Simulation summary

crystal & symmetry & case & method & remark & result & experiment \\
\hline
nabimusaite (KCa12Si4O18(SO4)2F) & - & - & r²SCAN & - & highest phonon frequency 1170 cm-1; highest longitudinal phonon frequency at gamma 1169 cm-1; mean phonon frequency 412 cm-1; Debye temperature of the mean phonon frequency 790 K; widest phonon gap 187 cm-1; zero point energy 76.6 meV/atom & - \\
amorphous Zn40Al31Ga29 oxide & - & - & r2SCAN+rVV10 & a learned potential made the glass & density 4.55 g/cm³ & - \\
ScAgGe & P-62m & electrons & r2SCAN + SOC & The undoped crystal's own electrons and holes change the coefficient by 10 μV/K or more up to 10²¹ per cm³ at 300 K, up to 10²¹ at 600 K and up to 10²¹ at 900 K, and the second set's often at heavier doping and lower temperature too. Those values, of which some even have their sign reversed, hang on the overlap, and on giving electrons and holes the same relaxation time. r2SCAN can close a real gap. HSE06 gives these bands no gap & highest power factor over relaxation time (300 K) 1.3 ×10¹⁰ W/(m K² s); highest power factor over relaxation time (600 K) 2.7 ×10¹⁰ W/(m K² s); highest power factor over relaxation time (900 K) 2.6 ×10¹⁰ W/(m K² s) & - \\
NbVI6 & P-31m, No. 162 & +0.75% [11-20] uniaxial strain & PBEsol+DMFT & - & largest lasting moment of a d shell in the paramagnet 2.852 μB; largest instantaneous moment of a d shell 3.049 μB & - \\
Hf2TaMoSi2 & Pmc2_1, No. 26 & - & MS-B86bl & - & density of states within about 0.4 eV of the Fermi level 0.296 states/eV per atom & - \\
Y2CrN4 & P2_1/m, No. 11 & n-type conduction & r2SCAN + SOC & - & Seebeck coefficient at 300 K (doping 1e+18 per cm³) -590 μV/K; Seebeck coefficient at 300 K (doping 1e+19 per cm³) -392 μV/K; Seebeck coefficient at 300 K (doping 1e+20 per cm³) -199 μV/K; Seebeck coefficient at 300 K (doping 1e+21 per cm³) -52 μV/K & - \\
Ti4P5 & I4/m, No. 87 & - & PET-OMat-S (machine-learned potential) & without LO-TO splitting & highest zone-center phonon frequency 377 cm-1 & - \\
B-type Sm2O3 & - & - & r²SCAN & - & volume 14.9 Å³/atom & volume = 14.97 Å³/atom (diffraction) \\